Simulation summary

## tetragonal WNi2Cu (space group P4/mmm, No. 123)
r2SCAN results
hyperbolic bandwidth: 0.00 eV
average interband dielectric loss factor ε″ over the 800–2500 nm band: 52

## Au2CuAgGe8P8 (space group P2)
PET-OMAD-S (machine-learned potential) results
mean atomic volume: 18.5 Å³ per atom

## hexagonal Sc2Ir12P7 (space group P-6, No. 174)
r2SCAN results
mean Bader basin volume V_Bader of Sc: 10.3 Å3
mean Bader basin volume V_Bader of Ir: 16.8 Å3
mean Bader basin volume V_Bader of P: 11.9 Å3

## orthorhombic Y6Co2Ga (space group Immm, No. 71), Al at infinite dilution
r2SCAN results
remark: it replaces Ga; with a chemical potential of -1.67 eV for the replaced atom
solution energy E_sol (elemental solute reference): -1.30 eV

## tetragonal Ga4GeSb2Te (space group I-42m, No. 121), Cr_Ga defect
r2SCAN+rVV10 with HSE06 band edges results
unpaired-electron count n_unp at a net charge of 0: 3
unpaired-electron count n_unp at a net charge of -1: 4

## triclinic C19H14NOPS (space group P-1, No. 2)
r2SCAN+rVV10 shifted to the HSE06 gap results
n_∞: 1.84
electronic dielectric constant: 3.40
n(589 nm): 1.91
long-wavelength refractive-index anisotropy: 0.184
birefringence Δn at 589 nm: 0.217
Abbe no.: 18

## monoclinic Zn2GaSbN4 (space group P21/c, No. 14)
r2SCAN+rVV10 results
mean atomic volume: 12.8 Å³ per atom

## FeCoAs (space group P-62m)
r2SCAN results
remark: without LO-TO splitting
highest optical phonon frequency at Γ: 306 cm^-1

## monoclinic Mg3PtIn (space group C2/m, No. 12)
r2SCAN results
real dielectric function ε_1(633 nm): -11
ε_2 at 633 nm: 21

## Cs5BaBr6 (space group C2/m)
r2SCAN+rVV10 results
mean atomic volume: 45.2 Å³ per atom

## tetragonal Pt9ZnSn2 (space group P4/mmm, No. 123)
r2SCAN results
electron occupation of the 5p subshell per tin atom: 2.5
occupied Sn 5p band centre relative to E_F: -5.21 eV

## monoclinic Si (space group C2/m, No. 12), +3.6% (010) biaxial strain, out-of-plane dimension fixed
evGW@r2SCAN results
calculated minimum direct energy gap: 1.720 eV
lab value: unstrained Si (Fd-3m): smallest direct gap = 3.48 eV

## tetragonal CdO (space group I4/mcm, No. 140)
r2SCAN results
in-plane (ab) hole effective mass: 3.3 m0
m*_h,∥c: 0.45 m0

## hexagonal Ti3V2Si3 (space group P63/mcm, No. 193)
r2SCAN results
net magnetization: 0.00 μ_B/atom

## hexagonal PtNi5 (space group P-6m2, No. 187)
MEAM (force field) results
lowest ω_opt(Γ) (< 0 if imaginary): 58.05 cm^-1

## rhombohedral BaB2S4 (space group R-3, No. 148)
r2SCAN+rVV10 shifted to the HSE06 gap results
refractive index at 589 nm (E ⊥ c): 2.31
c-axis refractive index at 589 nm: 1.89

## Fm-3m SrF2(111) on P63/mmc MoTe2(0001)
r2SCAN+rVV10 results
separation work: 0.255 J/m2
d_min (film–substrate): 3.16 Å
potential step due to the interface dipole: -0.159 eV

## monoclinic CoP2 (space group P21/c, No. 14), structure relaxed at the r²SCAN level
r2SCANh results
calculated smallest direct band-gap energy E_g,dir: 0.93 eV
lab value: band gap = 0.34 eV (powder, temperature dependence of resistivity)

## orthorhombic MnRhPtCu (space group Pmmm, No. 47)
r2SCAN results
Fermi-level density of states: 0.68 per eV per atom

## RbBi(SO4)2 (space group R-3)
HSE06 results
calculated smallest direct band-gap energy E_g,dir: 6.08 eV
calculated E_g (with SOC): 4.62 eV
calculated direct band gap with SOC: 4.68 eV

## rhombohedral Ba6MgZnO8 (space group R32, No. 155)
HISS+SOC results
calculated band gap: 4.12 eV

## tetragonal Ag2AlBO4 (space group I-4, No. 82)
r2SCAN results
phononic thermal conductivity κ_ph parallel to the crystallographic a axis at 300 K from the BTE at the r2SCAN level: 3.12 W m⁻¹ K⁻¹
κ_ph(300 K) parallel to b from the Peierls–Boltzmann equation at the r²SCAN level: 3.12 W m⁻¹ K⁻¹
κ_L along c at 300 K (r2SCAN-BTE): 2.63 W m⁻¹ K⁻¹
phonon mean-free-path at a normalised accumulated thermal conductivity of 0.5 at 300 K (Peierls–Boltzmann equation, r²SCAN): 8.7 nm
average lattice thermal conductivity κ_L at 300 K without isotope scattering (Boltzmann transport equation, r2SCAN): 2.97 W m⁻¹ K⁻¹
Γ_4ph/Γ_total of heat-carrying phonons at 300 K (r2SCAN, BTE): 27.8 %

## Mn5CrO12 (space group C2/m)
r2SCAN+U+rVV10 results
remark: without LO-TO splitting
highest optical phonon frequency at Γ: 650 cm^-1

## hexagonal Ni3Sn
r2SCAN results
L* (CIELAB colour): 81
CIELAB a*: -3
CIELAB b*: 11
C*_ab: 12